Calculated properties

Compound  Space group  System  Functional  Result  lab value
Cd3HgS2Te2  R3m  -  r²SCAN  lowest zone-center optical phonon frequency (negative if imaginary) 18.26 cm^-1; κ_lat ⊥ c at room temperature 1.471 W/(m K)  -
Ti3C  R-3c  -  r²SCAN  lowest zone-center optical phonon frequency (negative if imaginary) -72.30 cm^-1  -
NaN3  I4/mcm  -  PET-MAD-S 1.6 (machine-learned potential)  lowest zone-center optical phonon frequency (negative if imaginary) 110.3 cm^-1  -
CsKLi2ZrS4  P2  -  HSE  lowest zone-center optical phonon frequency (negative if imaginary) 17.59 cm^-1  -
ordered In0.8Ga0.2N  I-4  -  r²SCAN  lowest zone-center optical phonon frequency (negative if imaginary) 124.3 cm^-1; average κ_L at room temperature 56.33 W/(m K); κ_lat ⊥ c at room temperature 56.66 W/(m K); κ_L along the c axis at room temperature 55.69 W/(m K); orientation-averaged phonon thermal conductivity at room temperature for isotopically pure material 57.03 W/(m K)  In0.8Ga0.2N (alloy, P63mc): thermal conductivity = 5.3 W/(m K) (film, 723 nm, 295 K, time-domain thermoreflectance)
CaPdH2  R-3m  -  GGA-PBEsol  lowest zone-center optical phonon frequency (negative if imaginary) 126.7 cm^-1  -
half-Heusler HfCoBi  F-43m  -  N12  lowest zone-center optical phonon frequency (negative if imaginary) 152.1 cm^-1; average high-frequency dielectric constant 20.80; mean long-wavelength refractive index 4.561; refractive index difference n_e − n_o 0.000  -
TiCu3  Pmmn  -  EAM (force field)  lowest zone-center optical phonon frequency (negative if imaginary) 72.38 cm^-1  -
RuCoPbO6  P312  -  r²SCAN  lowest zone-center optical phonon frequency (negative if imaginary) 87.10 cm^-1  -
TaP  I4_1md  +1.6% biaxial (001) strain at constant perpendicular cell length  r²SCAN  lowest zone-center optical phonon frequency (negative if imaginary) 135.8 cm^-1  -
ordered Mg0.375Cd0.625S0.625Te0.375  P3m1  -  GGA-PBEsol  lowest zone-center optical phonon frequency (negative if imaginary) 15.86 cm^-1; average κ_L at room temperature 2.537 W/(m K); κ_lat ⊥ c at room temperature 3.373 W/(m K); κ_L along the c axis at room temperature 0.866 W/(m K); orientation-averaged phonon thermal conductivity at room temperature for isotopically pure material 2.599 W/(m K)  -
CsMgAgS2  Cmme  (010)-plane biaxial strain: -3%  GGA-PBEsol  lowest zone-center optical phonon frequency (negative if imaginary) 27.53 cm^-1  -